Simulation summary

- orthorhombic CoTi (100) in Pnma, 7.8 Å film: HISS computed bandgap energy 0.00 eV [lab value: bulk CoTi (Pm-3m): band gap 0 eV (a metal, no gap)]
- Mg2Sn2As3P in C2: strained cells' levels (r²SCAN, without spin-orbit coupling) electron deformation potential 4.3 eV
- Tm₂O₂S(0001) (P3̄m1) with a WSe₂(0001) (P6₃/mmc) overlayer: r²SCAN+rVV10 interfacial work of separation 0.364 J m-2, shortest interatomic distance across the interface 3.28 Å, interfacial dipole -0.104 eV
- monoclinic SnNb₂O₆ in C2/m: SevenNet-l3i5 (machine-learned potential) elastic-constant Debye temperature TD 367.5 K
- Zn15PbSn8Si8P32 in P-4: r²SCANh cell volume per atom 21.0 Å^3/atom
- tetragonal HgP₂ in P4₃2₁2, interstitial hydrogen atom, in the growth that favours it most: r²SCAN with HSE06 band edges formation energy for EF in the middle of the band gap 1.39 eV
- orthorhombic lithium chromate(V) in P2₁2₁2₁: r²SCAN+U phonon free energy at 50 K 77 meV atom⁻¹, phonon free energy at 100 K 76 meV atom⁻¹, phonon free energy at 200 K 69 meV atom⁻¹, phonon free energy at 298 K 56 meV atom⁻¹, phonon free energy at 600 K -18 meV atom⁻¹, phonon free energy at 1000 K -171 meV atom⁻¹
- tetragonal AlCu₂Pt in I4̄m2: HSE06 hybrid DFT E_form -0.56 eV/atom
- SrIr2Ge2 in I4/mmm: r2SCAN meta-GGA absorptive part of the interband relative permittivity at 0.5 eV 12, absorptive part of the interband relative permittivity at 0.75 eV 11, absorptive part of the interband relative permittivity at 1 eV 14, absorptive part of the interband relative permittivity at 1.25 eV 17, absorptive part of the interband relative permittivity at 1.5 eV 16, absorptive part of the interband relative permittivity at 2 eV 13
- monoclinic ordered Zn₀.₅Cd₀.₂₅Hg₀.₂₅S₀.₇₅Se₀.₂₅ in Pm, +2.4% biaxial strain in the (001) plane, other dimensions held: DFT (PBEsol) (remark: without LO-TO splitting) highest phonon wavenumber at q = 0 (without LO–TO splitting) 290 cm^-1
- monoclinic YAgRb₂Cl₆ in P2₁/c: r²SCAN+rVV10 shifted to the HSE06 gap threshold energy for direct absorption of 1 per micrometer 5.65 eV, computed absorption onset energy minus bandgap 0.36 eV, threshold energy for direct absorption of 10 per micrometer 5.73 eV, linear absorption coefficient (direct transitions, 589 nm) 0.00 per μm, η_max of an ideal 0.5 μm thick solar cell (direct transitions only) 0.0 %
- rhombohedral indium gallium zinc oxide in R3m, vanadium substitutional on gallium: DD-RSH-CAM zero-phonon energy for hole capture at a centre of charge 0 2.71 eV, lattice reorganization energy λ (h⁺ capture, initial q = 0) 1.33 eV, mean phonon energy ħω for hole capture at q = 0 78 meV, lower bound on the HR factor for hole capture at charge 0 17.0, luminescence band maximum for radiative capture of a hole by the defect with charge 0 1.38 eV
- monoclinic Fe₃Cr₄Zr₂C₃ in C2/c: r2SCAN meta-GGA E_form -0.19 eV/atom
- trigonal AgYTe₂ in P3̄m1: optB88-vdW directionally averaged hole effective mass (harmonic mean) 0.235 m₀
- VGaAl in I4/mmm: r2SCAN meta-GGA λ_dip (reflectance) 690 nm, reflectance R(λ_dip) 47 %
- SnSe2 in R-3m: DFT-LDA cell volume per atom 24.9 Å^3/atom [lab value: SnSe2 (P-3m1): volume 25.64 Å³/atom (diffraction)]